HfMo3C2N2 (space group P-3m1) was studied in DFT-PBEsol, where its V/N equals 10.5 Å³/atom.

Within PET-OMat-S (machine-learned potential), ZrAu4 (space group I4/m) is found to have a V/N of 18.4 Å³/atom.

Within r²SCAN+rVV10, BiSi2O4 (space group C2) is found to have a V/N of 16.4 Å³/atom.

Within DFT-PBEsol, Sc3Co2Ag3 (space group P-62m) is found to have a V/N of 16.6 Å³/atom.

Within DFT-r2SCAN, ordered YSi0.5Ge0.5 (space group C2/m) (4/4 superlattice) is found to have a V/N of 22.2 Å³/atom.

Within HSE12s, YCuO3 (space group R-3c) ((0001) biaxial strain, ε = -0.8%) is found to have a V/N of 10.4 Å³/atom.

CsAs (space group Cmcm) was studied in DFT (LDA), where its V/N equals 35.2 Å³/atom. Experiment gives CsAs (P-62m) a volume of 37.44 Å³/atom (diffraction).

zincblende zinc oxide was studied in DFT-HSE06, where its V/N equals 11.9 Å³/atom. Experiment gives ZnO (P63mc) a volume of 11.90 Å³/atom (293 K, diffraction).

Within r²SCAN+rVV10, Mg2SeS (space group P4/mmm) is found to have a V/N of 18.9 Å³/atom.

Within DFT-r2SCAN, Tb5Au2Bi (space group I4/mcm) is found to have a V/N of 27.1 Å³/atom.

Ca2ZrPt4Ga3 (space group P-4m2) was studied in DFT-r2SCAN, where its V/N equals 19.4 Å³/atom.

Hf2ZrGaN (space group Cmcm) was studied in DFT-r2SCAN, where its V/N equals 16.6 Å³/atom.

CaZnFe(AsO4)2(O2) (space group P-1) was studied in r²SCAN+U, where its V/N equals 12.3 Å³/atom.

Within DFT-r2SCAN, Pd5Sn7 (space group I4mm) (-3% strain applied along the [100] axis) is found to have a V/N of 20.9 Å³/atom.

Within PBE0, Sc3LiAl2 (space group P4/mmm) is found to have a V/N of 19.8 Å³/atom.

CaWB4 (space group Pbam) was studied in DFT-r2SCAN, where its V/N equals 10.5 Å³/atom.

CaV4O8 (space group C2/m) was studied in r²SCAN+U, where its V/N equals 12.7 Å³/atom.

Al2TeS2 (space group I41md) was studied in r²SCAN+rVV10, where its V/N equals 25.2 Å³/atom.

I-copper(I) tetrathiomolybdate (space group I-42m) was studied in r²SCAN+rVV10, where its V/N equals 20.8 Å³/atom.

Within MACE-MPA-0 (machine-learned potential), ordered Ge0.3Si0.7 (space group R3m) ((0001) biaxial strain, ε = -0.75%) is found to have a V/N of 21.0 Å³/atom.

antifluorite magnesium plumbide was studied in PBEsol, at 300 K with vibrations, on the crystal relaxed again in that, where its V/N equals 27.2 Å³/atom. As measured, Mg2Pb (Fm-3m) has a volume of 26.38 Å³/atom (293 K, diffraction).

Within DFT-r2SCAN, In6GaBi (space group P4/mmm) (-3% biaxial strain in the (100) plane) is found to have a V/N of 26.5 Å³/atom.

H4MnP3NS6 (space group R3) was studied in DFT-HSE06, where its V/N equals 18.1 Å³/atom.

Ni2PtAl2Ge (space group P4/mmm) was studied in DFT-r2SCAN, where its V/N equals 12.9 Å³/atom.